C10H18N4O4S3 (space group P-1) | HSE06 hybrid DFT | calculated bandgap 4.99 eV
Co5Ir (space group #59) | r2SCAN meta-GGA | Js 1.74 T | spin polarization at EF -66 %
H2Ba2SOI2 (space group #8) | r²SCAN+rVV10 | lowest zone-center optical phonon frequency (negative if imaginary) 47.75 cm^-1
AlN, complex of a Li atom occupying an Al lattice site and a C atom occupying a N lattice site | r2SCAN meta-GGA (remark: C_N–Li_Al(+2) has rearranged away from the named sites; C_N–Li_Al can rearrange into a lower defect) | transition level ε(+2/-1) measured from the VBM 1.05 eV
C15 ZrCo2 (space group #227) | r²SCAN+D3 | volume 13.7 Å³/atom [lab value: volume 13.89 Å³/atom (diffraction)]
Cd3ZnS3Te (space group #6), +1% biaxial strain in the (010) plane | DFT-LDA | volume 25.3 Å³/atom
Se59Te27As14 glass | r²SCAN+rVV10 (remark: a learned potential made the glass) | static dielectric constant ε0 18.9
Bi3InSe6 (space group #160) | HSE06 hybrid DFT | calculated bandgap 0.82 eV [lab value: Bi1.5In0.5Se3 (alloy, R-3m): band gap 0.6 eV (film, optical)]